Simulation summary

Cu2(AsO4)Cl (space group P21/m) by r²SCAN and HSE06 => electronic permittivity 3.63, ionic permittivity 4.06, refractive index 1.90, birefringence 0.078, reflectance below the gap 0.097, electronic polarisability 12.5 Å³ per formula unit
ErAl$_{2}$Ge$_{2}$ (space group P-3m1) by r2SCAN => shear modulus 40.5 GPa, Young's modulus 104 GPa, Poisson ratio 0.28, density 5.99 g/cm³, hydrostatic bulk modulus 79.9 GPa, universal anisotropy index 1.1 [measured: density = 6.032 g/cm³ (Al2CaSi2 type, X-ray density, powder XRD Rietveld)]
Si$_{0.71}$Al$_{0.23}$B$_{0.06}$O$_{1.855}$ glass by r²SCAN+rVV10 (remark: a learned potential made the glass) => harmonic heat capacity (100 K) 0.265 J/(g K), harmonic heat capacity (150 K) 0.419 J/(g K), harmonic heat capacity (200 K) 0.550 J/(g K), harmonic heat capacity (250 K) 0.661 J/(g K), harmonic heat capacity (300 K) 0.753 J/(g K), harmonic heat capacity (400 K) 0.894 J/(g K)
NbFeSb(110) [F-43m]/ZnSe(110) [F-43m] by r²SCAN+rVV10 with HSE06 band edges => valence offset (film less substrate) 1.81 eV, conduction offset (film less substrate) 0.73 eV
FrAgF5 (space group C2/m), +1% biaxial strain in the (010) plane by PBEsol => lowest optical phonon at the zone centre (negative if imaginary) 32.92 cm⁻¹
Ca-ended orthorhombic perovskite-structured CaSnO$_{3}$(010)–Rh(001) interface by r²SCAN+rVV10 with HSE06 band edges => electron barrier 0.799 eV
palladium tetrafluoride (PdF$_{4}$) (space group Fdd2) by r2SCAN => volume 12.5 Å³ per atom [measured: volume = 12.57 Å³/atom (diffraction)]
Na$_{3}$Bi$_{2}$CrSe$_{6}$ (space group C2/m) by r²SCAN+rVV10 => net moment 0.25 μB per atom